Computed values

According to r²SCAN, LiPtGe [P63/mmc] has a ratio of the second-largest to the largest principal plasma energy of 1, a solar absorptance αs (flat surface) of 26 %, a visible light transmittance of a film 10 nm thick of 36 %, a Q_LSP (−ε′/ε″) at 633 nm of 1.50, a reflectivity R(λ = 633 nm) of 80 % and a variation of reflectance R with polarisation at 633 nm of 1 points.

At the PBEsol level, Cs2InAs [Amm2, no. 38] shows a lowest zone-centre optic mode frequency (negative when imaginary) of 35.38 cm-1.

According to PBEsol + SOC, SrPtIn6 [P4/mmm, no. 123] has a bulk resistivity at room temperature of 20.0 μΩ cm.

According to HSE06, LaTiTeO6 [P312, no. 149] has a computed minimum direct band gap of 0.98 eV.

According to r²SCAN, La2NiZnGe4 [Amm2, no. 38] has a shear modulus of 49.0 GPa, a Young's modulus of 124 GPa, a Poisson's ratio (μ) of 0.27, a theoretical density of 7.09 g/cm³, a hydrostatic bulk modulus of 87.7 GPa and a universal elastic anisotropy index of 0.20.

At the r²SCAN level, TiPd6Sb [P4/mmm, no. 123] shows an Im ε_inter at ħω = 0.5 eV of 25, an Im ε_inter at ħω = 0.75 eV of 36, an Im ε_inter at ħω = 1 eV of 47, an Im ε_inter at ħω = 1.25 eV of 46, an Im ε_inter at ħω = 1.5 eV of 48 and an Im ε_inter at ħω = 2 eV of 33.

At the r²SCAN level, TbMo2SbO9 [C2/c, no. 15] shows a hole effective mass at 4° from [10−1] of 6.4 m_0, a hole effective mass at 16° from [101] of 17 m_0 and a hole effective mass along [010] of 48 m_0.

According to r²SCAN+rVV10, amorphous Al0.75Si0.25O1.625 (remark: a learned potential made the glass) has a density (d) of 3.009 g/cm³, a Young's modulus of 140.572 GPa, an average coordination number of the cations of 4.473, a mean bond length of 1.774 Å and a formation energy per atom (E_form) of -3.127 eV per atom.

According to r²SCAN, Sm3TlC [Pm-3m, no. 221] has an Im ε_inter at ħω = 0.5 eV of 30, an Im ε_inter at ħω = 0.75 eV of 23, an Im ε_inter at ħω = 1 eV of 19, an Im ε_inter at ħω = 1.25 eV of 15, an Im ε_inter at ħω = 1.5 eV of 18 and an Im ε_inter at ħω = 2 eV of 19.

According to r²SCAN, Ca3Bi2V3O14 [P-1, no. 2] has a theoretical density of 5.07 g/cm³, a signed distance to the hull of all other phases (positive above) of 71 meV atom⁻¹, a cohesive energy per atom of 5.45 eV per atom and a total density of states (TDOS) at EF of 0.21 per eV per atom.

According to r²SCAN, Pr21Fe8C12Bi7 [Fm-3m] has a Fe-site Vzz of 3.77 ×10²¹ V/m², a quadrupole asymmetry parameter for iron of 0.25, a C-site Vzz of 1.30 ×10²¹ V/m² and a quadrupole asymmetry parameter for carbon of 0.75.

According to r²SCAN, Sr2MgS3 [Pnma] has a CBM effective mass of 0.50 m_0.

At the r²SCAN+rVV10 with HSE06 band edges level, Pnma NiGe(011) on P63mc CdS(10-10) (remark: this method failed a lab check: a barrier's change between two metals on one substrate) shows an n-type SBH of 0.386 eV and a p-type SBH of 1.80 eV.

According to r²SCAN, NbNi2Ir [Pmmn, no. 59] has a Nb 4d electron count per atom (filled states) of 4.3, a mean energy of the filled niobium 4d states measured from the Fermi level of -3.48 eV, a Ni 3d electron count per atom (filled states) of 8.8, a mean energy of the filled nickel 3d states measured from the Fermi level of -2.20 eV, an Ir 5d electron count per atom (filled states) of 8.0 and a mean energy of the filled iridium 5d states measured from the Fermi level of -3.69 eV.

At the r²SCAN+U level, V2O2F3 [P-1, no. 2] shows a V phonon band center of 313 cm-1, an O phonon band center of 448 cm-1 and a F phonon band center of 308 cm-1.

According to PBEsol ΔSCF, scaled to measurement, SrCaBe4Al4N8 [P4/m, no. 83] has an estimated position of the lowest-energy 4f–5d absorption of trivalent cerium of 2.13 eV.

According to r²SCAN, K2ZnSnF6 [R-3, no. 148] has a formation energy per atom of -2.67 eV per atom.

At the r²SCAN level, CaZn2N2 [P-3m1, no. 164] shows a maximum phonon wavenumber of 573 cm-1, a highest zone-center longitudinal optical phonon frequency of 573 cm-1, a mean vibrational frequency of 290 cm-1, a Debye temperature from the mean phonon frequency of 556 K, a largest frequency gap in the phonon band structure of 0 cm-1 and a zero-point energy (ZPE) of 53.9 meV atom⁻¹.

At the r²SCAN + SOC level, free holes in silver(I) dichromate (Ag2Cr2O7) [P-1, no. 2] (remark: The undoped crystal's own electrons and holes change the coefficient by 10 μV/K or more up to 10¹⁸ per cm³ at 900 K, and the second set's often at heavier doping and lower temperature too. Those values hang on the gap, and on giving electrons and holes the same relaxation time. r2SCAN usually makes a gap too narrow. HSE06 gives these bands a gap of 2.42 eV) shows a Seebeck coefficient at 600 K and a carrier concentration of 1e+18 cm⁻³ of 763 μV/K, a Seebeck coefficient at 600 K and a carrier concentration of 1e+19 cm⁻³ of 565 μV/K, a Seebeck coefficient at 600 K and a carrier concentration of 1e+20 cm⁻³ of 367 μV/K and a Seebeck coefficient at 600 K and a carrier concentration of 1e+21 cm⁻³ of 173 μV/K.

According to r²SCAN+U, ZnVMoO4 [C2/c, no. 15] has a shear modulus of 57.1 GPa, a Young's modulus of 155 GPa, a Poisson's ratio (μ) of 0.36, a theoretical density of 5.79 g/cm³, a hydrostatic bulk modulus of 178 GPa and a universal elastic anisotropy index of 0.16.

At the r²SCAN+rVV10 level, RbAlF4(100) [P4/mbm] on HfS3(001) [P2_1/m] shows an ideal work of separation (W_sep) of 0.234 J/m2, a smallest cross-interface atomic separation of 3.09 Å and an interface dipole barrier of 0.0761 eV.

According to r²SCAN, Mg2AuGe [P4/mmm, no. 123] has a DOS at EF of 0.31 per eV per atom.

According to HSE06 + SOC, chalcopyrite zinc germanium arsenide [I-42d, no. 122] has a thermoelectric power of the undoped crystal parallel to the a axis at 600 K of -555 μV/K, a thermoelectric power of the undoped crystal parallel to the a axis at 900 K of -352 μV/K, an undoped c-axis Seebeck coefficient at 600 K of -543 μV/K and an undoped c-axis Seebeck coefficient at 900 K of -342 μV/K.

At the PBEsol level, BaScCu2Si2 [P-3m1, no. 164] shows a bulk resistivity × MFP, basal plane of 18.97 10⁻¹⁶ Ω m², a ρ0 × λ (∥ c) of 31.58 10⁻¹⁶ Ω m², a Poisson's ratio (Hill) of 0.235, an aggregate compressional wave velocity VP of 5.280 km s⁻¹, a transverse elastic wave velocity in the polycrystal of 3.106 km s⁻¹ and a Debye temperature from elastic wave velocities of 381.1 K.